According to r2SCAN meta-GGA, Ir$_{3}$RuY$_{4}$ (space group I4/mmm) has a states at Fermi level with spin-orbit coupling of 0.37 per eV per atom and a cohesive energy with spin-orbit coupling of 5.92 eV/atom.
According to HSE06 + spin-orbit coupling, ZrI$_{2}$ (space group Pmn2$_{1}$) has a undoped conductivity over relaxation time (600 K) of 0.023 ×10¹⁸ per Ω m s and a undoped conductivity over relaxation time (900 K) of 0.33 ×10¹⁸ per Ω m s.
At the r²SCAN+rVV10 level, amorphous Y65Zr19Hf10Ta6 oxide (remark: a learned potential made the glass; this method failed its lab check; its conductivities tend to be low) shows a Allen-Feldman thermal conductivity (600 K) of 1.04 W/(m K).
At the r²SCAN shifted to the HSE06 gap level, PdZnO$_{3}$ (space group R$\bar{3}$) shows a refractive index at 589 nm (across c) of 3.05 and a refractive index at 589 nm (along c) of 2.98.
At the r2SCAN meta-GGA level, Sn$_{3}$In$_{3}$Ca$_{2}$ (space group Pmmm) shows an absorption of a small sphere in water (400 to 700 nm) of 11 μm²/μm³ and an absorption of a small sphere in water (700 to 1350 nm) of 2.2 μm²/μm³.
At the r²SCAN+rVV10 with HSE06 band edges level, F$_{Se}$ in Ga$_{2}$CaSe$_{4}$ (space group I422) (remark: further charges may be stable) shows a transition level above valence band (+1/-1) of 1.59 eV and a transition level below conduction band (+1/-1) of 1.03 eV.
According to r2SCAN meta-GGA, UCoBaS$_{3}$ (space group Cmcm) has a quadrupole coupling size (Co) of 56.1 MHz and a highest NQR line (Co) of 11.8 MHz.
According to DFT (PBEsol), BaZrSi2O7 (space group C2) has a lowest optical phonon at the zone centre (negative if imaginary) of 39.46 cm⁻¹, a mean electronic relative permittivity of 3.564 and a long-wavelength refractive index (mean over directions) of 1.888.
At the DFT (PBEsol) level, SnV$_{4}$O$_{2}$Se (space group P$\bar{6}$m2) (remark: without LO-TO splitting) shows a top optical phonon of 465 cm-1.
According to r²SCAN+rVV10, wolframite-type MoMgO$_{4}$ has an energy of formation of -2.53 eV/atom. When MoMgO4 (C2/m) is measured, the formation enthalpy is -1400 kJ/mol, or -2.419 eV/atom (298 K, Kubaschewski's thermochemical tables).
At the r2SCAN meta-GGA level, Al$_{7}$GaSr$_{2}$ (space group P$\bar{4}$m2) shows a states at the Fermi level per eV per atom of its element (Sr 4d) of 0.17, a states at the Fermi level per eV per atom of its element (Ga 4s) of 0.075, a states at the Fermi level per eV per atom of its element (Ga 4p) of 0.14 and a states at the Fermi level per eV per atom of its element (Al 3p) of 0.17.
According to HSE06 hybrid DFT, ErMo(CN)8·4H2O (space group P4/nmm) (remark: 4f moments left out) has a sizes of the largest moments within atomic spheres (Mo) of 0.52 μB.
According to r2SCAN meta-GGA, RuTiTe (space group F$\bar{4}$3m) has a mean Bader basin volume (Ti) of 11.1 Å³, a mean Bader basin volume (Ru) of 20.4 Å³ and a mean Bader basin volume (Te) of 25.3 Å³.
At the r2SCAN meta-GGA level, AuRhTi$_{2}$ (space group P4/mmm) shows a log moment slope with log volume of 1.51 and a hydrostatic bulk modulus of 171 GPa.
At the r2SCAN meta-GGA level, CdCa$_{2}$As$_{2}$ (space group Cmc2$_{1}$) (remark: signs depend on the cell's orientation) shows a second-harmonic coefficient (d33) of -23.8 pm/V, a second-harmonic coefficient (d31) of 11.1 pm/V and a second-harmonic coefficient (d32) of -10.8 pm/V.
According to r2SCAN meta-GGA, NiMnSi (space group P$\bar{6}$2m) has a magnetisation of 1.05 T and a spin polarisation at Fermi level of -16 %. Experimentally, NiMnSi (Pnma) has a net moment of 0.873 μB/atom.
According to r2SCAN meta-GGA, Rh$_{2}$FeTi (space group Fm$\bar{3}$m) has a calculated band gap of 0.00 eV.
At the r2SCAN meta-GGA level, a largely disordered Tl$_{3}$Mg gate electrode on a-ZrO$_{2}$, with 7 O/nm² at the interface (remark: a learned potential made the glass) shows a work function of the parted electrode of 4.228 eV.
According to PBEsol + spin-orbit coupling, Hf$_{3}$C$_{2}$N (space group P$\bar{3}$m1) has a plasma energy of 5.4 eV, a root mean square Fermi speed of 0.93 ×10⁶ m/s, a states of both spins at Fermi level of 0.16 per eV per atom, an electron phonon coupling lambda of 0.28, a transport electron phonon coupling of 0.33 and a phonon energy below which half of the transport coupling lies of 50 meV.
According to r2SCAN meta-GGA, Pd$_{3}$TaMg$_{2}$ (space group P4/mmm) has a density of states within about 0.4 eV of the Fermi level of 0.434 states/eV per atom.
According to r2SCAN meta-GGA, MnMoSb (space group F$\bar{4}$3m) (remark: The state that began with all its spins parallel has lost its moments, and lies 5.6 meV per spin above this order in r2SCAN, which is far less than parallel spins do in the model. So its spins don't follow the model, and none of these values can be relied on) has a Neel temperature of 36 K, a mean field temperature of 55 K, a Curie Weiss temperature of -134 K, a magnon bandwidth of 64 meV and a fastest magnon speed of 32 km/s.
According to HSE06 hybrid DFT, the Si$_{Hf}$-Y$_{Hf}$ associate in HfSiO$_{4}$ (space group I4$_{1}$/amd) (remark: shallow levels aren't counted) has a lowest stable charge of -3 e.
At the DFT (PBEsol) level, Al$_{2}$CuNi (space group P4/mmm) ((001) plane strained biaxially by +2%) shows a volume of 12.4 Å³/atom.
At the HSE06 hybrid DFT level, Mg$_{2}$GeO$_{4}$ (space group I$\bar{4}$2d) ((001) plane strained biaxially by -1.5%) shows a volume of 12.0 Å³/atom. Experimentally, unstrained Mg2GeO4 (Fd-3m) has a volume of 10.01 Å³/atom (diffraction).